RhAuZn₂ (space group I4/mmm, tetragonal) by r2SCAN => bare plasma frequency ωpl 6.73 eV, RMS Fermi velocity 10.5 ×10⁵ m/s, λ × ρ0 11.5 ×10⁻¹⁶ Ω m², min. plasma freq. 5.77 eV, largest principal value of ωp 8.32 eV, ρ0λ along the best axis 7.49 ×10⁻¹⁶ Ω m²
Ti2TaCo (space group P4/mmm) by r2SCAN => imaginary dielectric function ε2 (interband only) at 3 eV 22, imaginary dielectric function ε2 (interband only) at 5 eV 12
TiZrGe (space group Ima2, orthorhombic) by r2SCAN => ΔEf -0.7 eV atom⁻¹
boron trifluoride (BF₃) (space group P1̄, triclinic) by HSE06+D3 => V/N 15 Å3/atom; vs lab value: volume 14.54 Å³/atom (diffraction)
amorphous Ti69Nb20Si6La5 oxide by r2SCAN with HSE06's shift (remark: a learned potential made the glass) => calculated Tauc optical gap 4.082 eV, refractive index n at λ = 633 nm 2.274
Mn₅Co (space group C2/m, monoclinic) by r2SCAN => orbital-resolved DOS at EF for Mn 3d (eV⁻¹ per Mn atom) 0.40, orbital-resolved DOS at EF for Co 3d (eV⁻¹ per Co atom) 0.16
ordered Zr₁.₅Hf₀.₅N (space group Amm2, orthorhombic) by PET-MAD-S 1.6 (machine-learned potential) => lowest optical phonon frequency at Γ (imaginary shown as negative) 53.07 cm^-1
CaAu₁₂ (space group I4/mmm, tetragonal) by r2SCAN => DOS(EF) 0.23 per eV per atom